Computed values

tantalum oxide (Ta₆O) (C2/m), +2.4% (001) biaxial strain, out-of-plane dimension fixed by HSE12s+SOC => computed energy gap 0.00 eV
As₂Co₄GeSiY₂ (Amm2) by HSE06 hybrid DFT => computed energy gap 0.00 eV
Hf-Ti-Mo-Pd compound HfTiMoPd (P4mm) by r2SCAN meta-GGA => computed energy gap 0.00 eV
cesium protactinium sulfide (Cs₅PaS₅) (C2) by HSE06 hybrid DFT => computed energy gap 3.14 eV
lanthanum molybdenum nitride (LaMoN₃) (C2/c) by HSE06 hybrid DFT => computed energy gap 3.09 eV
ordered Mg₀.₅Hg₀.₅Se (P3m1) by SOGGA11 => computed energy gap 0.90 eV
Nb2SnO6 (C2/c) by GW (G₀W₀@HSE06) => computed energy gap 3.36 eV; vs expt.: optical gap 2.33 eV (roughly, with about 2.45 eV in most powders from a flux, at an unstated temperature, by diffuse reflectance)
Ti-Pd-Pt-In compound Ti₃Pd₂PtIn₃ (P6̄2m), uniaxial strain ε = +2.4% along [0001] by HSE06 hybrid DFT => computed energy gap 0.00 eV
AsCrS₃ (Pnma) by HSE06 hybrid DFT => computed energy gap 1.76 eV
CaGe2O5 (P-1), +3% biaxial strain in the (010) plane by HSE06 hybrid DFT => computed energy gap 4.10 eV
hcp Ar (P63/mmc) by HSE06 hybrid DFT => computed energy gap 10.40 eV; vs expt.: Ar (solid, Fm-3m): band gap 14.17 eV (exciton absorption spectrum)
In3Al3Sb2As4 (P3m1) by HSE06 hybrid DFT => computed energy gap 0.83 eV
ordered Mg₀.₅Hg₀.₅S (P4̄m2) by GW (G₀W₀@r2SCAN) => computed energy gap 2.41 eV
demicheleite-(I) (BiSI) (Pnma), on the r2SCAN+rVV10 structure by DD-r2SCANH with spin-orbit coupling => computed energy gap 1.83 eV; vs expt.: band gap 1.59 eV
BiGeIO₂ (I4mm) by DSH => computed energy gap 2.99 eV
Be2CdZn3Te6 (P3m1), +3% shear strain between [1-100] and [11-20] by DD-PBE0+SOC => computed energy gap 1.80 eV
Sr6Ga3O (Cmc21) by HSE06 hybrid DFT => computed energy gap 0.00 eV
YMgAgGa (F-43m) by r2SCAN meta-GGA => computed energy gap 0.00 eV
PtIr3Ge2Si2 (Amm2) by BLYP => computed energy gap 0.00 eV
iron tantalum sulfide (Fe₃Ta₂S₈) (Pbam) by r2SCAN meta-GGA => computed energy gap 0.00 eV
Ba-Ca-Ag-Au compound BaCaAgAu₂ (I4̄m2) by HSE06 hybrid DFT => computed energy gap 0.00 eV
PPdRbS₄ (I4/mcm) by HSE06 hybrid DFT => computed energy gap 2.59 eV
W-Rh-Al compound W₂RhAl₃ (R3̄m) by HSE06 hybrid DFT => computed energy gap 0.00 eV
C₂₀H₁₀O₂ (C2/c) by r2SCAN+rVV10 => computed energy gap 1.98 eV